DFT results

SrSc2O4 [Pnma]; r²SCAN; G-modulus 90 GPa; elastic modulus 227 GPa
MnSn2S4 [Cmmm]; r²SCAN; plasma frequency 3.25 eV; r.m.s. Fermi speed 4.37 ×10⁵ m/s; interconnect figure of merit ρλ 23.4 ×10⁻¹⁶ Ω m²; minimum plasma frequency 2.39 eV; maximum Drude plasma frequency 3.99 eV; ρ × λ (best axis) 19.2 ×10⁻¹⁶ Ω m²
Ge(110) with a ScB2 overlayer; r2SCAN with HSE06 band edges (remark: this method failed its lab check); n-type Schottky barrier height 0.49 eV; p-type Schottky barrier height 0.16 eV
C44H32 [P-1]; r2SCAN+rVV10; conduction-band effective mass at 20° to the b direction 0.59 m_e; me* (9° from [100]) 1.4 m_e
K2CaGeCl6 [No. 146]; r2SCAN+rVV10; E above hull 56 meV per atom; energy of cohesion 3.63 eV/atom; ρ 2.39 g/cm^3
ZrSi2N4 [No. 164]; r²SCAN; negative of the reaction energy with solid Cu 0.00 eV per Cu atom; relative mass increase Δm/m0 for the first Cu uptake step 0.0 %
Zr8C3Sb2N3 [P-3m1]; r²SCAN; electron occupation of the 4d subshell per zirconium atom 2.8; normalized first moment of the occupied Zr 4d projected density of states about EF -3.45 eV; electron occupation of the 2p subshell per carbon atom 3.3; normalized first moment of the occupied C 2p projected density of states about EF -3.24 eV; electron occupation of the 5s subshell per antimony atom 1.6; normalized first moment of the occupied Sb 5s projected density of states about EF -10.21 eV
SrNiZnAl2 [I4mm], on the lattice of SrPtZnAl2; PBEsol; frequency of the lowest Γ-point optical mode (negative values denote imaginary frequencies) 109.2 cm^-1
Sr3Ni4In4 [No. 217]; r²SCAN; optical dielectric constant (real part, 633 nm) -3.2; imaginary permittivity ε″ at 633 nm 15
ScZrSb [I4/mmm]; r²SCAN (remark: metallic, and in good metals electrons carry most of the heat); Pugh's ductility index (B/G) 2.09; longitudinal sound velocity 4.76 km s⁻¹; transverse wave speed cT 2.57 km s⁻¹; average acoustic velocity 2.87 km s⁻¹; T_Debye 300 K; minimum lattice thermal conductivity κ_min 0.68 W/mK
berndtite (SnS2) [No. 164], (0001) biaxial strain, ε = -4.5%; rev-vdW-DF2; frequency of the lowest Γ-point optical mode (negative values denote imaginary frequencies) 201.7 cm^-1; κl,avg (300 K) 14.24 W/mK; basal-plane (⊥ c) lattice thermal conductivity at T = 300 K 20.42 W/mK; mean κ_lat of the monoisotopic crystal at T = 300 K 14.78 W/mK; vs expt.: SnS2 (P-3m1): thermal conductivity = 3.45 W/(m K) (nanostructure, 16 nm, in the basal plane, 295 K, microfabricated thermoelectric measurement platform)
HP2-SiS2 [No. 14]; r²SCAN (remark: without LO-TO splitting); top zone-centre optical mode 615 cm^-1; vs expt.: SiS2 (bulk chain structure of edge-sharing tetrahedra, Ibam): highest zone-centre phonon = 630 cm⁻¹ (Raman)
Rb2TiSi6O15 [No. 9]; r²SCAN; elastic constant C44 38.4 GPa; elastic constant C55 32.6 GPa; elastic constant C66 44.5 GPa; elastic constant C15 3.7 GPa; elastic constant C25 -0.1 GPa; elastic constant C35 14.8 GPa
SrCa2Se3 [No. 71]; r2SCAN+rVV10 and r2SCAN; Frohlich coupling strength for holes 1.85; binding energy E_pol of a hole polaron 57 meV; effective mass of the hole polaron 0.98 m_e; average longitudinal optical (LO) phonon energy 30 meV
PbNi3(P2O7)2 [P21/c]; r2SCAN+U and HSE06; position of the strongest infrared absorption band 983 cm^-1; band strength A of the most intense IR absorption 1875 km/mol; IR intensity summed over all modes 15815 km/mol; maximum polar-mode LO frequency ωLO 1223 cm^-1
ordered Ag2Te0.5S0.5 [No. 74]; r²SCAN; electron occupation of the 3p subshell per sulfur atom 5.0; normalized first moment of the occupied S 3p projected density of states about EF -3.88 eV